DFT results

[DFT-r2SCAN] tetragonal Ga₂In₃Sc₂N₇ (space group I4mm, No. 107): lattice constant a = 3.201 Å, lattice constant c = 31.49 Å, density = 6.915 g/cm³, mean distance to the nearest neighbour = 2.188 Å, shortest distance from Sc to its first shell of neighbours = 2.114 Å, longest distance from Sc to its first shell of neighbours = 2.349 Å
[DFT-r2SCAN] rhombohedral Sn₈AuPt₃ (space group R3̄, No. 148), under 3 GPa: lattice constant a = 9.241 Å, lattice constant c = 11.30 Å, density = 10.33 g/cm³, mean distance to the nearest neighbour = 2.672 Å, shortest distance from Pt to its first shell of neighbours = 2.654 Å, longest distance from Pt to its first shell of neighbours = 2.698 Å
[PBE0] tetradymite-type Sb2Te2Se (space group R-3m): lattice constant a = 4.192 Å, lattice constant c = 31.749 Å [measured: a = 4.178, c = 29.896 Å (rhombohedral tetradymite, 300 K, hexagonal setting, powder XRD)]
[DFT-HSE06] monoclinic ZnAg₂SiS₄ (space group Pc, No. 7), under 1.5 GPa: lattice constant a = 6.399 Å, lattice constant b = 6.543 Å, lattice constant c = 10.12 Å, density = 4.401 g/cm³, mean distance to the nearest neighbour = 2.248 Å, shortest distance from Zn to its first shell of neighbours = 2.325 Å [measured: ZnAg2SiS4 (monoclinic, Pc) at ambient pressure: density = 4.366 g/cm³ (calculated from X-ray cell)]
[r2SCAN+rVV10] trigonal Sn₃Ta₂S₆Se₄ (space group P3m1, No. 156), under 1 GPa: lattice constant a = 3.595 Å, lattice constant c = 29.70 Å, density = 6.128 g/cm³, mean distance to the nearest neighbour = 2.562 Å, shortest distance from Sn to its first shell of neighbours = 2.550 Å, longest distance from Sn to its first shell of neighbours = 2.649 Å
[DFT-r2SCAN] FrScSe2 (space group P63/mmc): lattice constant a = 4.064 Å, lattice constant c = 16.82 Å, density = 5.880 g/cm³, mean distance to the nearest neighbour = 2.974 Å
[optB88-vdW] type-I clathrate K₄Si₂₃: lattice constant a = 10.342 Å [measured: a = 10.275 Å (clathrate I)]
[DFT-HSE06] Bi3FeMo2O12 (space group C2/c): lattice constant a = 16.948 Å, lattice constant b = 11.756 Å, lattice constant c = 5.284 Å, cell angle β = 107.36 degrees
[r2SCAN+rVV10] GeBi2Te4 (space group R-3m): lattice constant a = 4.334 Å, lattice constant c = 42.08 Å [measured: a = 4.322 Å (trigonal)]
[DFT (LDA)] fluorite cadmium(II) fluoride: lattice constant a = 5.297 Å [measured: a = 5.4 Å (fluorite, 298 K)]
[OFR2] rock-salt sodium hydride: lattice constant a = 4.765 Å [measured: a = 4.88 Å (rock salt, X-ray diffraction)]
[DFT-r2SCAN] orthorhombic CuAl₃W₁₀Ti₂ (space group Fmm2, No. 42), +3% biaxial strain parallel to (001): lattice constant a = 10.28 Å, lattice constant b = 10.29 Å, lattice constant c = 9.647 Å, density = 13.54 g/cm³, mean distance to the nearest neighbour = 2.558 Å, shortest distance from Cu to its first shell of neighbours = 2.716 Å
[DFT-r2SCAN] tetragonal CoCaAs₂ (space group P4/nmm, No. 129), under 6 GPa: lattice constant a = 3.780 Å, lattice constant c = 9.776 Å, density = 5.917 g/cm³, mean distance to the nearest neighbour = 2.558 Å, mean distance from the As site to its first shell of neighbours = 2.648 Å
[DFT-PBEsol] tetragonal Pd₉VTa₂ (space group P4/mmm, No. 123) (remark: not the ground state): lattice constant a = 3.901 Å, lattice constant c = 11.68 Å
[rev-vdW-DF2] stibnite Sb2S3 (space group Pnma): lattice constant a = 11.385 Å, lattice constant b = 3.872 Å, lattice constant c = 11.099 Å [measured: a = 11.311, b = 3.839, c = 11.223 Å (diffraction, on the paper's own axes)]
[DFT-r2SCAN] CaFe2O4-type Ti₂NaO₄: lattice constant a = 9.253 Å, lattice constant b = 2.948 Å, lattice constant c = 10.74 Å, density = 4.142 g/cm³, mean distance to the nearest neighbour = 2.037 Å, shortest distance from Ti to another atom = 1.953 Å [measured: a = 9.261, b = 2.956, c = 10.754 Å (diffraction, on the paper's own axes)]
[DFT-PBE] Ba2SmMnS5 (space group Cmc21): lattice constant a = 4.160 Å, lattice constant b = 18.09 Å, lattice constant c = 12.99 Å
[DFT-r2SCAN] monoclinic Ag₄Au₂PtNi (space group Pm, No. 6): lattice constant a = 4.863 Å, lattice constant b = 2.858 Å, lattice constant c = 9.490 Å, density = 13.83 g/cm³, mean distance to the nearest neighbour = 2.775 Å, β of the conventional cell = 100.7 °
[rVV10] CaSiN2 (space group Pbca): lattice constant a = 5.165 Å, lattice constant b = 10.278 Å, lattice constant c = 14.915 Å [measured: a = 5.123, b = 10.207, c = 14.823 Å (150 K, X-ray diffraction, on the paper's own axes)]
[DFT-r2SCAN] 3R-copper(I) aluminate, Sn_Al defect, on 1 of 13 sublattice sites: lattice constant a = 2.876 Å, lattice constant c = 17.11 Å, mean distance from the doped site to its 6 nearest neighbours = 2.059 Å, change in volume per atom = 3.245 %
[rVV10] rhombohedral SnS₂ (tin(IV) sulfide) (space group R3̄m, No. 166): lattice constant a = 3.743 Å, lattice constant c = 52.55 Å [measured: a = 3.64, c = 53 Å (rhombohedral R-3m)]
[DFT-r2SCAN] cubic ordered Hg₀.₂₅Zn₀.₇₅S (space group P4̄3m, No. 215), Cl_S defect, 6.25% Cl substitution: lattice constant a = 5.562 Å, mean distance from the doped site to its 4 nearest neighbours = 2.651 Å, change in volume per atom = 2.276 %
[DFT-r2SCAN] hexagonal AgYbGe (space group P6̄2m, No. 189): lattice constant a = 7.108 Å, lattice constant c = 4.239 Å [measured: a = 7.05, c = 4.14 Å (hexagonal ZrNiAl-type, 300 K, diffraction)]
[B3LYP] MgCu2-type lanthanum dialuminide: lattice constant a = 8.234 Å [measured: a = 8.12 Å (Cu2Mg type (C15))]
[r2SCAN+rVV10] monoclinic PtSSe (space group C2/m, No. 12): lattice constant a = 11.55 Å, lattice constant b = 3.601 Å, lattice constant c = 6.245 Å, density = 7.930 g/cm³, mean distance to the nearest neighbour = 2.424 Å, β of the conventional cell = 99.28 °
[DFT-r2SCAN] rock-salt niobium(IV) carbide (space group Fm3̄m, No. 225), Ru_Nb defect, on 1 of 16 sublattice sites: lattice constant a = 4.472 Å, mean distance from the doped site to its 6 nearest neighbours = 2.233 Å, change in volume per atom = -0.636 %
[DFT-PBEsol] rhombohedral Cr₃Ti₂Hf₂N₇ (space group R3m, No. 160), under 12 GPa: lattice constant a = 3.023 Å, lattice constant c = 48.54 Å, density = 9.167 g/cm³, mean distance to the nearest neighbour = 2.070 Å, shortest distance from Cr to its first shell of neighbours = 2.024 Å, longest distance from Cr to its first shell of neighbours = 2.064 Å
[DFT-r2SCAN] orthorhombic Pt₂YSi (space group Pnma, No. 62): lattice constant a = 7.315 Å, lattice constant b = 6.924 Å, lattice constant c = 5.509 Å
[r2SCAN0] CuFeS2 (space group I-42d): lattice constant a = 5.318 Å, lattice constant c = 10.510 Å [measured: a = 5.299, c = 10.434 Å (chalcopyrite)]
[DFT-r2SCAN] orthorhombic TiWSe₄ (space group Cmmm, No. 65): lattice constant a = 8.644 Å, lattice constant b = 8.838 Å, lattice constant c = 3.473 Å, density = 6.854 g/cm³, mean distance to the nearest neighbour = 2.493 Å
[DFT-r2SCAN] CoCrO4 (space group C2/c), V substituting for Cr, 1 in 6 (remark: doubtful: the cells may be in different spin or electronic states, so their differences needn't come from the stated change): lattice constant a = 5.467 Å, lattice constant b = 8.112 Å, lattice constant c = 6.081 Å, mean distance from the doped site to its 4 nearest neighbours = 1.722 Å, change in volume per atom = -3.128 %
[DFT-r2SCAN] tetragonal RuNb₅ (space group P4/mmm, No. 123), -1% biaxial strain parallel to (001): lattice constant a = 3.207 Å, lattice constant c = 9.901 Å, density = 9.225 g/cm³, mean distance to the nearest neighbour = 2.792 Å, shortest distance from Ru to its first shell of neighbours = 2.765 Å, longest distance from Ru to its first shell of neighbours = 2.765 Å